DFT results

A thin (110)-oriented layer of Cs2 F6 Rb1 Sc1 (roughly 13 angstroms thick, using the ordered phase's crystallographic axes, outermost fluorine atoms replaced by bromine) was studied in DFT (LDA), where its conduction band minimum below the vacuum level equals 3.01 eV.

Within DFT-r2SCAN, RuTaO4 (I41md) is found to have a cell volume per atom of 11.2 A^3/atom.

Within DFT-HSE06, the (010) surface plane of F3 O1 Sb1 (P-1) (top layer 2 F, then Sb, from the bulk band edges) is found to have a conduction band minimum below the vacuum level of 6.08 eV.

An aluminum atom occupying a tin lattice site in orthorhombic strontium tin oxide (Pnma) was studied in r2SCAN with HSE06 band edges (remark: further charges may be stable), where its 0–0 transition energy for electron capture starting from charge state 0 equals 2.42 eV, its lattice reorganization energy λ (e⁻ capture, initial q = 0) equals 0.99 eV, its mean phonon energy ħω for electron capture at q = 0 equals 56 meV, its lower bound to the Huang-Rhys S factor for electron capture at a centre in charge state 0 equals 17.8, its configuration-coordinate crossing-point barrier for electron capture by the 0 charge state equals 0.51 eV and its photoluminescence peak energy for radiative recombination of a conduction-band electron with the defect in charge state 0 equals 1.43 eV.

Within DFT-r2SCAN, C1 In4 N3 Ti8 (P-3m1) is found to have a formation energy of -1.11 eV per atom.

F12 O1 Rb2 Zr3 (R-3m) was studied in DFT-r2SCAN, where its cV(298 K) equals 0.547 J g⁻¹ K⁻¹.

Within r2SCAN+rVV10, glassy Si0.722N0.278:H (10 at.% H, 2.243 g/cc) (remark: a learned potential made the glass) is found to have a constant-volume specific heat (harmonic approximation, 500 K) of 0.940 J g⁻¹ K⁻¹ and a constant-volume specific heat (harmonic approximation, 600 K) of 0.987 J g⁻¹ K⁻¹.

Within r2SCAN and r2SCAN+rVV10, Al2 Ge1 Te4 (I-4) is found to have a highest linear electro-optical (Pockels) coefficient of 2.23 pm/V, a max. electro-optic FOM (n³r) of 60.7 pm/V and a highest n³r normalized by the relative permittivity in the field direction of 4.65 pm/V.

NaF (100) (Fm-3m) on top of SrO (100) (Fm-3m) was studied in r2SCAN+rVV10 with HSE06 band edges, where its Ev(film) - Ev(substrate) equals -3.91 eV and its Ec(film) - Ec(substrate) equals 0.153 eV.

Within r2SCAN+SOC, Zn4V2O9 (P21) is found to have a band gap Eg including spin-orbit coupling (r2SCAN) of 2.72 eV.

Within r2SCAN+rVV10, Bi4 Ge1 Te7 (P-3m1) (-1% equibiaxial strain in (0001)) is found to have a frequency of the lowest Γ-point optical mode (negative values denote imaginary frequencies) of 13.15 cm⁻¹.

Pd1 Sb1 Si1 (P2_1/c) was studied in DFT-r2SCAN, where its electronic density of states at the Fermi level N(EF) equals 0.070 per eV per atom.

Within DFT-r2SCAN, the (001) surface of NbCoSi (Pnma) (ending in Nb over Si) is found to have a work function Φ of 3.99 eV.

Bi1 Pt1 Zr6 (Pm-3) was studied in DFT-r2SCAN, where its number of electrons in occupied 4d states per Zr atom equals 3.2, its barycentre of the filled part of the Zr 4d band referenced to the Fermi energy equals -1.46 eV, its number of electrons in occupied 5d states per Pt atom equals 8.8, its barycentre of the filled part of the Pt 5d band referenced to the Fermi energy equals -3.46 eV, its number of electrons in occupied 6s states per Bi atom equals 1.5 and its barycentre of the filled part of the Bi 6s band referenced to the Fermi energy equals -11.97 eV.

Within r2SCAN+rVV10, Al1 Ba2 Pu1 S5 (Cmc2_1) is found to have an effective mass of electrons of 11.00 mₑ.

hexagonal C40 titanium disilicide was studied in DFT-r2SCAN, where its ZPE-induced relative change in equilibrium volume equals 0.66 % of volume, its equilibrium volume at 300 K equals 14.14 A^3/atom, its ρ(300 K) equals 4.07 g/cm³, its static-lattice bulk modulus equals 150 GPa, its 0 K bulk modulus equals 146 GPa and its 300 K bulk modulus equals 144 GPa. In experiments on TiSi2 (Fddd), the volume is 14.14 Å³/atom (diffraction), the density is 4.07 g/cm³ and the bulk modulus is 148.9 GPa (single crystal, Hill average of Nakamura's measured elastic constants).

BaHf4(PO4)6 (R-3) was studied in DFT-r2SCAN, where its high-frequency edge of the phonon DOS equals 1249 cm⁻¹, its highest long-wavelength LO phonon frequency ωLO equals 1247 cm⁻¹, its ⟨ωph⟩ equals 482 cm⁻¹, its Debye temperature from the mean phonon frequency equals 926 K, its widest phononic band gap equals 340 cm⁻¹ and its zero-point energy correction equals 89.7 meV/atom.

Within DFT-r2SCAN, Cu1 Ni1 Ru1 Zn3 (Amm2) is found to have a cell volume per atom of 12.5 A^3/atom.

Cu2 Hf3 Rh1 (Cmmm) was studied in DFT-r2SCAN (remark: metallic, and in good metals electrons carry most of the heat), where its K/G equals 3.32, its vl equals 4.16 km/s, its vt equals 1.93 km/s, its mean sound speed equals 2.17 km/s, its Debye temperature equals 252 K and its amorphous limit of the lattice thermal conductivity equals 0.68 W/mK.

Within DFT-r2SCAN, In1 N2 Ti3 (P6_3/mmc) is found to have a formation energy of -1.45 eV per atom.

Within r2SCAN+rVV10, Bi2AsS (R-3m) (remark: elastically unstable) is found to have a 11 component of the elastic stiffness tensor in Voigt notation of 90.6 GPa, a 12 component of the elastic stiffness tensor in Voigt notation of 51.4 GPa, a 13 component of the elastic stiffness tensor in Voigt notation of 62.5 GPa, a 33 component of the elastic stiffness tensor in Voigt notation of 117 GPa, a 44 component of the elastic stiffness tensor in Voigt notation of 28.9 GPa and a 14 component of the elastic stiffness tensor in Voigt notation of 25.7 GPa.

SiC (111)B (F-43m) on a HfS2 (0001) (P-3m1) substrate was studied in r2SCAN+rVV10, where its work of separation equals 0.69 J m⁻², its shortest interatomic distance across the interface equals 2.22 Å and its interface dipole (ID) equals -0.06 eV.

Pt1 Si2 (Cmce) was studied in DFT-HSE06, where its calculated bandgap equals 0.00 eV.

P4 Rh7 Sc3 (C2/m) was studied in DFT-r2SCAN, where its L* equals 77, its CIELAB a* equals -1, its yellowness (b*) equals 4 and its chroma C* equals 4.